With r²SCAN + SOC, we obtain for RbK2Au3P2 (space group R-3m, no. 166) a magnitude of the valence-band spin splitting of 0.00 meV, a VB spin-splitting coefficient α of 0.00 eV Å, a conduction-band spin splitting of 0.00 meV and a SOC-induced spin-splitting parameter α (conduction band) of 0.00 eV Å.
With r²SCAN+rVV10, we obtain for Bi2Se3 on SiH a binding energy between the layers of 8.60 meV Å⁻², a vertical distance between the layers of 2.65 Å and an interface dipole energy of 0.0345 eV.
Calculations on the (10$\bar{1}$0) Ba$_{3}$FeNb$_{2}$O$_{9}$ surface (space group #164) with r2SCAN meta-GGA yield an E$_{surf}$ of 1.06 J/m^2.
With DD-RSH-CAM, we obtain for ScIn$_{2}$GaN$_{4}$ (space group #12) (biaxial ε$_{∥}$ = -1.5%, (010) plane) a computed VBM–CBM gap of 2.12 eV.
Calculations on Tl$_{3}$CeSc$_{2}$S$_{6}$ (space group #12) with r²SCAN+rVV10 yield a first-neighbor distance r(Sc–S) of 2.60 Å, a first-neighbor distance r(Ce–S) of 2.81 Å and a first-neighbor distance r(Tl–S) of 3.10 Å.
Calculations on amorphous 31.5Bi$_{2}$O$_{3}$-29.8Ta$_{2}$O$_{5}$-38.7ZrO$_{2}$ (mol%) with r²SCAN+rVV10 (remark: a learned potential made the glass) yield a glass-limit thermal conductivity at 300 K from Cahill's formula of 0.68 W m⁻¹ K⁻¹, a Cahill-Pohl lower limit to the thermal conductivity at high T of 0.72 W m⁻¹ K⁻¹, a longitudinal sound speed c$_{L}$ of 3.73 km s⁻¹ and a transverse elastic wave velocity of 1.99 km s⁻¹.
With r2SCAN meta-GGA, we obtain for a dilute Zn solute in TiGeSi (space group C2/c) (remark: it replaces Si) a solution energy E$_{sol}$ at solute saturation of 0.46 eV and a ΔV of 3.8 Å³ per solute atom.
Calculations on Ga$_{2}$AlN$_{3}$ (space group #44) with r2SCAN meta-GGA yield a highest polar LO phonon frequency of 815 1/cm.
With DFT (PBEsol), we obtain for Co5Pt4Ni (space group Pmmm) a formation energy per atom of -0.05 eV atom⁻¹.
Calculations on Ce$_{2}$WMoN$_{6}$ (space group #14) with r2SCAN meta-GGA yield a computed VBM–CBM gap of 0.00 eV.
With r²SCAN+rVV10 shifted to the HSE06 gap, we obtain for NaBaBi (space group #189) a computed energy difference ΔE (absorption onset minus band gap) of 0.24 eV, a photon energy hν at the 10 per micron onset of direct absorption of 1.75 eV, a direct absorption coefficient at 589 nm of 22 per μm and a theoretical maximum power conversion efficiency of a 0.5 μm thick solar cell from direct absorption of 24.2 %.
Calculations on low-temperature Ni$_{3}$Sn$_{2}$ with r2SCAN meta-GGA (remark: metallic, and in good metals electrons carry most of the heat) yield a bulk modulus divided by modulus of rigidity of 2.16, a longitudinal wave velocity of 5.07 km s⁻¹, a transverse sound velocity of 2.71 km s⁻¹, an average sound velocity of 3.03 km s⁻¹, a Debye characteristic temperature of 367 K and a minimum lattice thermal conductivity κ$_{min}$ of 0.97 W m⁻¹ K⁻¹.
With r2SCAN meta-GGA, we obtain for Mg2TaN3 (space group C2/c) (at 300 K) a median heat-carrier speed in the least thermally conductive direction of 2.3 km s⁻¹ and a median τ of heat-carrying phonons along the direction of lowest κ of 40 ps.
Measurements on CdTe (β, F-43m) find a band gap of 1.44 eV (300 K). Calculations on CdTe (space group #160) with DSH yield a computed VBM–CBM gap of 1.82 eV.
Measurements on MnV2O6 (C2/m) find a band gap of 1.31 eV (powder, diffuse reflectance). With HSE06 hybrid DFT, we obtain for monoclinic MnV$_{2}$O$_{6}$ a computed VBM–CBM gap of 2.19 eV.
With r2SCAN meta-GGA, we obtain for Ga8As7N (space group F-43m) a heat capacity per unit mass at 300 K of 0.337 J/(g K).
With HSE06 + SOC, we obtain for AgAuF$_{6}$ (space group #148) a 900 K intrinsic carrier concentration of 1.6e+17 cm^-3.
Calculations on a Cl$_{\mathrm{O}}$ center in Pb$_{5}$Ti$_{5}$O$_{14}$ (space group #1) (at (0.42, 0.78, 0.89), Wyckoff 1a) with r²SCAN with HSE06 band edges (remark: further charges may be stable) yield an unpaired electron count at charge +1 of 0.00 and an unpaired electron count at charge 0 of 1.
With r2SCAN meta-GGA, we obtain for CaTi$_{4}$O$_{9}$ (space group #85) (at T = 600 K) a lattice thermal conductivity of 3.2 W m⁻¹ K⁻¹, a phonon thermal conductivity of the isotopically pure crystal of 3.2 W m⁻¹ K⁻¹, a lattice thermal conductivity including grain-boundary scattering (100 nm grains) of 2.9 W m⁻¹ K⁻¹, a thermal diffusivity α (lattice only) of 1.0 mm²/s, a volumetric heat capacity at constant volume of 3.10 MJ/(m³ K) and a heat-capacity-weighted anharmonic phonon linewidth as a percentage of frequency of 3.3.
With HSE06 + SOC, we obtain for electrons in CuZn2GaS4 (space group I-42m) a Seebeck coefficient S at T = 300 K and doping concentration 1e+18 cm⁻³ of -290 μV K⁻¹, a Seebeck coefficient S at T = 300 K and doping concentration 1e+19 cm⁻³ of -118 μV K⁻¹ and a Seebeck coefficient S at T = 300 K and doping concentration 1e+20 cm⁻³ of -31 μV K⁻¹.
Calculations on a Cl$_{\mathrm{O}}$ center in Ca$_{5}$ZnO$_{6}$ (space group #12) (Wyckoff 8j, x = 0.24, y = 0.34, z = 0.75) with r²SCAN with HSE06 band edges (remark: further charges may be stable) yield an unpaired electron count at charge +1 of 0.00 and an unpaired electron count at charge 0 of 1.
Calculations on Sc$_{4}$V$_{2}$O$_{9}$ (space group #165) (temperature: 300, grain: 50) with Boltzmann equation in PET-OMat, on a structure that the potential relaxed and DFT didn't (remark: without scattering by spins) yield a κ$_{L}$ along b at 300 K (BTE, MLIP) of 7.74 W m⁻¹ K⁻¹, a κ$_{L}$ along c at 300 K (MLIP-BTE) of 8.12 W m⁻¹ K⁻¹ and a mean phonon thermal conductivity κ$_{ph}$ at 300 K and 50 nm grain size from the Boltzmann transport equation with a machine-learned interatomic potential of 5.05 W m⁻¹ K⁻¹.